DFT results

HSE run on SnGe4Se2Te3 (R3m), (11-20) surface, 6.2 Å film (remark: doubtful: the cell's symmetry or starting geometry may have kept it from a lower structure) finished: calculated band gap = 1.01 eV
GW (G0W0 from r2SCAN) run on Sr2InTaO6 (P21/c) finished: calculated band gap = 6.46 eV; vs expt.: band gap 3.84 eV (powder, diffuse reflectance)
GW (G0W0 from r2SCAN) run on PdBaNaH3 (P6_3/mmc) finished: calculated band gap = 2.69 eV
DFT-LDA run on Ta2Te3Se (P-3m1) finished: calculated band gap = 0.00 eV
r²SCAN run on La5P4As (Immm) (remark: doubtful: the gap is so narrow that the bands may be crossed or inverted) finished: calculated band gap = 0.09 eV
HSE run on Zn3CoMg2 (R-3m) finished: calculated band gap = 0.00 eV
r²SCAN run on Sc2Y2BCl5 (C2/m) finished: calculated band gap = 0.00 eV
r2SCAN+D3(BJ) run on TiWSe3Te (P3m1), under biaxial strain of -4.5% in the (0001) plane finished: calculated band gap = 0.00 eV
HSE run on CuHg7 (Cmmm) finished: calculated band gap = 0.00 eV
HSE run on ZrCs2Br5I (I4mm), under biaxial strain of +1.6% in the (100) plane finished: calculated band gap = 3.41 eV
evGW0 run on delta′-SrSiO3 (P2_1/c) finished: calculated band gap = 8.18 eV
r²SCAN run on Tutton salt Tl2Zn(SeO4)2·6H2O finished: calculated band gap = 4.50 eV